Simulation summary

perovskite YTiO3 [Pnma] by vdW-DF3-opt2 => local spin moment on Ti 0.62 Bohr magnetons; vs expt.: ordered moment 0.753 μB (for Ti, 2 K, neutron powder diffraction)